Simulation summary

HSE06 hybrid DFT predicts that Zn3Ni3Si [R-3m, rhombohedral] has a volume of 12.8 Å³/atom.
r2SCAN meta-GGA predicts that CuCeGe [P6_3/mmc, hexagonal] has a volume of 21.2 Å³/atom. Measurements on it find a volume of 21.28 Å³/atom (diffraction).
GGA-PBEsol predicts that Au2Sc [I4/mmm, tetragonal] has a volume of 17.8 Å³/atom.
r2SCAN meta-GGA gives AlYbAsO [Pmc2_1, orthorhombic] a volume of 19.7 Å³/atom.
r2SCAN meta-GGA gives Ga15V48BC16 [Pmm2, orthorhombic] a volume of 11.9 Å³/atom.
r²SCAN+rVV10 predicts that Na3ScU2Te6 [C2/m] has a volume of 31.4 Å³/atom.
r²SCAN+U predicts that TiNi3O5 [P2_1/c, monoclinic] has a volume of 10.1 Å³/atom.
r2SCAN meta-GGA gives aluminium trifluoride (AlF3) [P6_322, hexagonal] a volume of 9.7 Å³/atom. Measurements on AlF3 (R-3c) find a volume of 10.92 Å³/atom (diffraction).